- Be12Cr (D2b, I4/mmm, Z = 2): volume of the conventional unit cell (measured) 219 Å³
- LaBN2 (P-1, 24 atoms per cell, diffraction): volume of the conventional unit cell (measured) 304 Å³
- HfGeO4 (I41/a, 24 atoms per cell): volume of the conventional unit cell (measured) 248 Å³
- MnAlGe (Cu2Sb type, P4/nmm, 6 atoms per cell): volume of the conventional unit cell (measured) 91 Å³